Compound, Space group, System, measured, Theory, Remark, Result
tetragonal Y2TiIr4P3, P-4m2, -, -, DFT-r2SCAN, -, "ω_p 2.10 eV; Fermi velocity v_F (rms) 2.21 ×10⁵ m/s; product of electrical resistivity ρ and carrier mean free path λ 26.5 ×10⁻¹⁶ Ω m²; minimum unscreened plasma frequency 1.99 eV; ω_p,max 2.15 eV; ρ × λ (best axis) 26.3 ×10⁻¹⁶ Ω m²"
trigonal BaCa2P2, P-3m1, -, -, r²SCAN and r²SCAN+rVV10, -, maximum polar LO phonon wavenumber 324 cm⁻¹
wurtz-stannite Li2CdSiS4(120), -, "top layer Li, then S, Cd, a half layer of S and S, from the bulk band edges", -, DFT-r2SCAN, -, surface ionization potential 6.13 eV
(SiO2)0.614(B2O3)0.205(GeO2)0.181 glass, -, -, -, r²SCAN+rVV10, a learned potential made the glass; the cells have voids, "constant-volume specific heat (harmonic approximation, 500 K) 0.928 kJ/(kg K); constant-volume specific heat (harmonic approximation, 600 K) 0.994 kJ/(kg K)"
Cu6NbVTe8, P-42m, "Te vacancy, site 4n at 0.25 0.25 0.37, in the growth that favours it most", -, r²SCAN+rVV10 with HSE06 band edges, further charges may be stable, "E_f(q = +1, E_F = E_VBM) 2.41 eV"
BiMnO3, C2/c, at 600 K, -, r²SCAN+U, -, phononic part of the thermal conductivity 1.6 W/mK; phonon thermal conductivity of the isotopically pure crystal 1.6 W/mK; phonon thermal conductivity for a grain size of 100 nm 1.4 W/mK; thermal diffusivity of the lattice 0.50 mm²/s; heat capacity at constant volume (C_v) 3.15 MJ/(m³ K); heat-capacity-weighted mean anharmonic linewidth relative to frequency (%) 8.0
MgZnSe2, P3m1, "(10-10) surface, ending in MgSe over ZnSe and, on the other side, ending in ZnSe over MgSe", -, r²SCAN+rVV10, -, averaged surface energy E_surf 0.52 J m-2; energy of filled surface states above the top of the valence band 0.11 eV; mean tensile surface stress τ (in-plane average) 0.3 N/m
tetragonal Sc3ZrPd2, P4/mmm, -, -, DFT-r2SCAN, "metallic, and in good metals electrons carry most of the heat", ratio of bulk to shear moduli (K/G) 2.54; longitudinal wave speed c_L 4.86 km/s; transverse sound velocity 2.47 km/s; average speed of sound 2.77 km/s; Debye characteristic temperature 305 K; minimum lattice contribution to the thermal conductivity 0.75 W/mK
rocksalt cadmium monosulfide, Fm-3m, "chlorine atom occupying a sulfur lattice site, in the growth limit that most favours this defect", -, r²SCAN with HSE06 band edges, "Its formation energy is below zero at every Fermi level, so either the crystal takes up this defect in bulk, or a competing phase that would limit it isn't listed", "E_f(q = +1, E_F = E_VBM) -1.35 eV; E_f(q = 0, E_F = E_VBM) -0.12 eV"
tetragonal thulium oxide iodide (TmOI), P4/nmm, calculated at 600 K, -, r²SCAN+rVV10, -, ω at 50% κ_ph accumulation 62 cm⁻¹; ω at 90% κ_ph accumulation 435 cm⁻¹
orthorhombic OsSn2, Fmmm, in the FeSn2 lattice, -, DFT-r2SCAN, -, calculated band gap 0.00 eV
Mg(10-10) contact to 1L-InSe, -, -, -, r²SCAN+rVV10 with HSE06 band edges, "this method failed a lab check: a barrier's change between two contacts, against spectra", n-type SBH 0.039 eV; p-type SBH 2.373 eV
tetragonal Cu4Ge(110), I4/m, "top layer a half layer of Ge, then Cu", -, DFT-r2SCAN, -, surface energy γ 1.31 J m-2
C14H14CuN4O6, P-1, -, -, r²SCAN+rVV10 shifted to the HSE06 gap, -, long-wavelength refractive index 1.74; high-frequency dielectric constant 3.04; index of refraction n for 589 nm light 1.80; double refraction at long wavelengths 0.270; 589 nm birefringence 0.346; ν_d 15
hexagonal copper aluminium disulphide (CuAlS2), P6_3/mmc, "[11-20] axis strained by +2.4%, remaining dimensions unchanged", "unstrained CuAlS2 (chalcopyrite, I-42d): band gap 3.5 eV (298 K)", r²SCANh, -, calculated band gap 2.40 eV
monoclinic bismuth iron oxide (BiFeO3), Pm, -, "BiFeO3 (R3c): refractive index 2.91 (at 1550 nm, 298 K, polycrystalline film, graded-index model, spectroscopic ellipsometry); BiFeO3 (R3c): size of the birefringence 0.34 (at 550 nm, optically negative, 297 K, retardation measured on an oblique cut)", r²SCAN+U shifted to the HSE06 gap, -, long-wavelength refractive index 2.33; high-frequency dielectric constant 5.44; index of refraction n for 589 nm light 2.44; double refraction at long wavelengths 0.133; 589 nm birefringence 0.164; ν_d 16
rhombohedral InGeTe, R-3m, -, -, Boltzmann equation in r²SCAN+rVV10, without scattering by electrons, "lattice thermal conductivity anisotropy κ_max/κ_min at room temperature (dispersion-corrected r2SCAN) 7.87; κ_lat along the lowest-conductivity axis (T = 300 K, r2SCAN+rVV10) 1.70 W/mK"
tetragonal Pb3In2O5Se, P4/mmm, -, -, SevenNet-0 (machine-learned potential), -, atomic volume 18.2 Å³/atom
monoclinic TaNbAsBi, Pc, -, -, PET-OMAD-S (machine-learned potential), -, bulk modulus 142 GPa
CrCoIr6, P4/mmm, -, -, DFT-r2SCAN, -, 3d-projected electron count per Cr site in the occupied bands 5.0; E_F-referenced center of mass of the occupied Cr 3d partial DOS -2.46 eV; 3d-projected electron count per Co site in the occupied bands 7.6; E_F-referenced center of mass of the occupied Co 3d partial DOS -2.66 eV; 5d-projected electron count per Ir site in the occupied bands 7.9; E_F-referenced center of mass of the occupied Ir 5d partial DOS -3.67 eV
MgZn2N2, P-3m1, "(0001) surface, ending in Zn over N", -, DFT-r2SCAN, -, energy of filled surface states above the top of the valence band 0.11 eV; azimuthally averaged tensile surface stress 2.3 N/m
rhombohedral Ba2Pd6BAs, R-3m, -, -, DFT-r2SCAN, -, EFG V_zz (Ba) -2.65 ×10²¹ V/m²; Ba-site field-gradient asymmetry parameter 0.00; size of the Ba NMR quadrupolar coupling C_Q 15.1 MHz; highest NQR transition frequency for Ba 7.57 MHz; EFG V_zz (B) 0.36 ×10²¹ V/m²; B-site field-gradient asymmetry parameter 0.00
monoclinic BaGa2Si2O8, C2/c, "silicon-site vacancy, 8f site at (0.08, 0.36, 0.52)", -, r²SCAN with HSE06 band edges, further charges may be stable, (4−/2−) level relative to the valence band maximum 4.44 eV; (4−/2−) level's depth below the conduction band minimum 1.55 eV
C15H10BF2N3O2, P-1, -, -, r²SCAN+rVV10, -, electron density-of-states effective mass 3.9 m₀; CB effective density of states at room temperature 2e+20 cm⁻³; energy difference between the first and second conduction bands 0.02 eV; m_h* 6.7 m₀; valence-band density-of-states effective mass 8.9 m₀; valence band effective density of states N_v at room temperature 6.7e+20 cm⁻³